First-principles data

Crystal  Symmetry  Functional  Intrinsic resistivity at 300 K [μΩ cm]  observed
Al2 Ge1 Mn3  Cmmm  DFT-PBEsol  42.0  -
rock salt ScS  -  DFT (r2SCAN)  31.8  resistivity 20 μΩ cm (300 K)